Calculated properties

With HSE06, we obtain for F-43m CdS(110) on I-42d CdSnAs2(110) (remark: not checked against measurements) a valence offset (film less substrate) of -1.38 eV and a conduction offset (film less substrate) of 0.54 eV.
Calculations on SiC(110) (F4̄3m)/CrSi₂(101̄0) with r2SCAN+rVV10 yield a shortest distance across of 1.93 Å.
Calculations on In3Se (Imma) with r2SCAN+rVV10 yield a nearest neighbours (In–Se) of 2.84 Å.
With r2SCAN+rVV10, we obtain for FeLa₂C (Immm) an exfoliation energy of 63.8 meV/Å², an exfoliation energy of 222 meV/atom, a layer states at Fermi level of 0.64 per eV per atom, a layer work function of 3.02 eV and a layer thickness between outermost nuclei of 3.55 Å.
With r2SCAN+D3, we obtain for TiTe₅ (Cmcm) a magnetic moment of 0.00 μB/atom.
With r²SCAN, we obtain for CuPdIrTi (F4̄3m) a reflectance (450 nm) of 57 %, a reflectance (550 nm) of 50 %, a reflectance (633 nm) of 52 % and a reflectance (650 nm) of 53 %.
Calculations on Pr5Co2B6 (R-3m) with r²SCAN yield a shear modulus of 62.6 GPa, a Young's modulus of 152 GPa, a Poisson ratio of 0.21, a density of 6.79 g/cm³, a hydrostatic bulk modulus of 83.7 GPa and a universal anisotropy index of 0.69.
With r²SCAN, we obtain for Hg2CdO2(SeO4) (P-1) a nearest neighbours (Se–O) of 1.63 Å, a nearest neighbours (Hg–O) of 2.01 Å and a nearest neighbours (Cd–O) of 2.25 Å.
Calculations on conduction-band electrons in Al₃O₃N (R3̄m) with r2SCAN + SOC yield a Seebeck coefficient at 600 K (doping 1e+18 per cm³) of -461 μV/K, a Seebeck coefficient at 600 K (doping 1e+19 per cm³) of -267 μV/K and a Seebeck coefficient at 600 K (doping 1e+20 per cm³) of -102 μV/K.
Calculations on Pt₃Ge(101) on top of BaSnO₃(100) with r2SCAN+rVV10 with HSE06 band edges (remark: this method failed a lab check: a barrier's change between two metals on one substrate) yield an electron barrier of 0.14 eV and a hole barrier of 2.45 eV.
With HSE06, we obtain for the (100) surface plane of Rb₂Cs₃I₅ (C2/m) (15.3 Å film) a mean distance to the nearest neighbour of 3.654 Å, a distance between the film's outermost nuclei of 13.82 Å and a shortest distance between two atoms of 3.493 Å.
Calculations on conduction-band electrons in In₂CuAgSe₄ (I4̄) with r2SCAN + SOC (remark: The undoped crystal's own electrons and holes change the coefficient by 10 μV/K or more up to 10¹⁸ per cm³ at 600 K and up to 10¹⁹ at 900 K, and the second set's often at heavier doping and lower temperature too. Those values hang on the gap, and on giving electrons and holes the same relaxation time. r2SCAN usually makes a gap too narrow. HSE06 gives these bands a gap of 0.77 eV) yield a Seebeck coefficient at 600 K (doping 1e+18 per cm³) of -114 μV/K and a Seebeck coefficient at 600 K (doping 1e+19 per cm³) of -91 μV/K.
Calculations on As₂OSeS (P1) (-2.4% biaxial strain in the (010) plane) with PET-MAD-S 1.6+D3(BJ) (machine-learned potential) yield an energy relative to the unstrained cell of 2.984 meV/atom and a mean in-plane stress, positive in tension of -0.963 GPa.
With HSE06 + SOC, we obtain for La₆Ge₃S₁₄ (P3) a undoped conductivity over relaxation time (a, 900 K) of 2.7e-05 ×10¹⁸ per Ω m s and a undoped conductivity over relaxation time (c, 900 K) of 7.8e-05 ×10¹⁸ per Ω m s.
With GGA-PBEsol, we obtain for perovskite MgKF₃ (Pm3̄m) (+2.25% shear strain between [001] and [110]) (remark: without LO-TO splitting) a highest zone-center phonon of 472 cm-1. Experiment gives unstrained MgKF3 (Pm-3m) a highest zone-centre phonon of 456.7 cm⁻¹ (single crystal, infrared reflectivity at room temperature).
With r2SCAN+U shifted to the HSE06 gap, we obtain for CoYLiF₆ (P4₂nm) a refractive index at 589 nm (across c) of 1.48 and a refractive index at 589 nm (along c) of 1.50.